Calculated properties

With DFT-r2SCAN, we obtain for monoclinic Ag6Al2Mg (C2/c) a theoretical band gap of 0.0 eV.
Calculations on tetragonal AlCu3 (P4/mmm) with DFT-r2SCAN yield a field gradient Vzz (Al) of -0.69 ×10²¹ V/m², a field gradient's asymmetry (Al) of 0.00, a quadrupole coupling size (Al) of 2.46 MHz and a highest NQR line (Al) of 0.738 MHz.
With r2SCAN+rVV10 shifted to the HSE06 gap, we obtain for monoclinic Br8KPuSn2 (P2/m) a refractive index at 589 nm (at 39° from c) of 1.99, a refractive index at 589 nm (along b) of 2.01 and a refractive index at 589 nm (at 40° from a) of 2.04.
Calculations on monoclinic Ag2Br4Pb (C2/m) with DFT-r2SCAN yield a volume of 32 Å³/atom.
With r2SCAN+rVV10, we obtain for triclinic C2H8ClN5O (P-1) (at a pressure of 6 GPa) a volume of 8 Å³/atom. Measurements on C2H8ClN5O (P-1) at ambient pressure find a volume of 9.67 Å³/atom (120 K, diffraction).
With DFT-PBEsol, we obtain for hexagonal SeTi2 (P63/mmc) a lowest optical phonon at the zone centre (negative if imaginary) of 97.42 cm⁻¹.
With DFT-HSE06, we obtain for a substitutional silver impurity at the magnesium site (next to 3 In, 3 Ir, 4 Mg and 1 Ni) in hexagonal In2IrMg4Ni (P-6m2) (1 in every 16 substituted) a density of states within about 0.4 eV of the Fermi level of 0.373 states/eV per atom.
With r2SCAN+SOC, we obtain for free holes in rock-salt PbSe (Fm-3m) (remark: The undoped crystal's own electrons and holes change the coefficient by 10 μV/K or more up to 10¹⁸ per cm³ at 300 K, up to 10¹⁹ at 600 K and up to 10²⁰ at 900 K, and the second set's often at heavier doping and lower temperature too. Those values hang on the gap, and on giving electrons and holes the same relaxation time. r2SCAN usually makes a gap too narrow. HSE06 gives these bands a gap of 0.14 eV) a Seebeck coefficient at 300 K (doping 1e+18 per cm³) of 166 μV/K, a Seebeck coefficient at 300 K (doping 1e+19 per cm³) of 114 μV/K, a Seebeck coefficient at 300 K (doping 1e+20 per cm³) of 61 μV/K and a Seebeck coefficient at 300 K (doping 1e+21 per cm³) of 59 μV/K.
Calculations on monoclinic CaO4Te (P21/c) with DFT-r2SCAN yield an energy above hull of 30 meV/atom, a cohesive energy of 4.55 eV/atom, a density of 4.98 g/cm³ and a formation energy with spin-orbit coupling of -1.921 eV/atom.
Calculations on monoclinic O3Sr2Zn (C2/c) with DFT-HSE06 yield a theoretical band gap of 4.2 eV.
With r2SCAN+U, we obtain for orthorhombic Mg2NiO4 (Imma) an energy above hull of 95 meV/atom and a density of 4.05 g/cm³.
Calculations on a substitutional nickel impurity at the titanium site in orthorhombic CaO5Ti2 (Pbam) (Wyckoff position 4h (0.12, 0.64, 0.5), at the chemical potential limit most favourable to the defect) with r2SCAN with HSE06 band edges (remark: further charges may be stable) yield a formation energy with Fermi level in mid gap of 1.13 eV.